We ran r2SCAN on SrPd2In2 (I4/mmm) and found that its volumetric mass density is 7.31 g cm⁻³, its energy of cohesion is 3.60 eV/atom and its density of states at the Fermi level is 0.43 per eV per atom.
We ran r2SCAN+U on MnCoF4 (R-3m, no. 166) and found that its volumetric mass density is 4.81 g cm⁻³ and its signed distance to the hull of all other phases (positive above) is 38 meV/atom.
We ran r2SCAN+rVV10 on NiK2Br6 (Fm-3m, no. 225) and found that its volumetric mass density is 4.02 g cm⁻³ and its energy of cohesion is 2.69 eV/atom.
When Ir2ThSi2 (P4/nmm, no. 129) is calculated with r2SCAN, the volumetric mass density is 12.89 g cm⁻³, the signed distance to the hull of all other phases (positive above) is -95 meV/atom, the energy of cohesion is 7.07 eV/atom and the density of states at the Fermi level is 0.53 per eV per atom.
We ran r2SCAN on Pd3Na7As2 (P-3m1, no. 164) and found that its volumetric mass density is 3.32 g cm⁻³, its signed distance to the hull of all other phases (positive above) is 61 meV/atom, its energy of cohesion is 2.50 eV/atom and its density of states at the Fermi level is 0.30 per eV per atom.
When TaCsS3 (Pna21, no. 33) is calculated with r2SCAN+rVV10, the volumetric mass density is 4.90 g cm⁻³, the signed distance to the hull of all other phases (positive above) is -41 meV/atom and the energy of cohesion is 5.04 eV/atom.
When Sr2TeCl2 (P-3m1, no. 164) is calculated with r2SCAN, the volumetric mass density is 3.85 g cm⁻³, the signed distance to the hull of all other phases (positive above) is 10 meV/atom and the energy of cohesion is 4.21 eV/atom.
We ran PBEsol on Zr4CN3 (Pm-3m) and found that its volumetric mass density is 7.234 g cm⁻³, its average nearest-neighbor distance ⟨dNN⟩ is 2.291 Å, its length of lattice vector a is 4.581 Å and its mean distance between the zirconium site and the 6 closest atoms is 2.291 Å.
We ran r2SCAN+rVV10 on magnesium tetrachloroaluminate (C2/c, no. 15) and found that its volumetric mass density is 2.16 g cm⁻³, its signed distance to the hull of all other phases (positive above) is 20 meV/atom and its energy of cohesion is 3.74 eV/atom.
When BaRu2Ge2 (I4/mmm) is calculated with r2SCAN, the volumetric mass density is 7.54 g cm⁻³, the signed distance to the hull of all other phases (positive above) is 26 meV/atom and the density of states at the Fermi level is 0.36 per eV per atom.
We ran PBE on Mg4V4B6O5 (R-3m) and found that its volumetric mass density is 4.45 g cm⁻³, its signed distance to the hull of all other phases (positive above) is 126 meV/atom, its energy of cohesion is 5.88 eV/atom and its density of states at the Fermi level is 0.39 per eV per atom.
We ran r2SCAN on AcYO2Cl2 (Ima2, no. 46) and found that its volumetric mass density is 5.88 g cm⁻³ and its energy of cohesion is 6.09 eV/atom.
When calcite-type aluminum orthoborate is calculated with PBEsol, the volumetric mass density is 3.587 g cm⁻³, the average nearest-neighbor distance ⟨dNN⟩ is 1.492 Å, the length of lattice vector a is 4.477 Å, the lattice constant c is 13.72 Å and the mean distance between the aluminum site and the 6 closest atoms is 1.926 Å. Measurements on it find a = 4.464, c = 13.745 Å (diffraction).
We ran r2SCAN on PbPt2Lu2 (P4/mbm, no. 127) and found that its volumetric mass density is 14.74 g cm⁻³, its signed distance to the hull of all other phases (positive above) is -8 meV/atom, its energy of cohesion is 5.68 eV/atom and its density of states at the Fermi level is 0.42 per eV per atom.
We ran r2SCAN on Pd2NbTa2 (I4/mmm, no. 139) and found that its volumetric mass density is 13.27 g cm⁻³, its energy of cohesion is 6.41 eV/atom and its density of states at the Fermi level is 0.72 per eV per atom.
We ran r2SCAN+rVV10 on AuK3Ge4 (Pmmn, no. 59) and found that its volumetric mass density is 4.24 g cm⁻³, its signed distance to the hull of all other phases (positive above) is -47 meV/atom and its energy of cohesion is 3.15 eV/atom.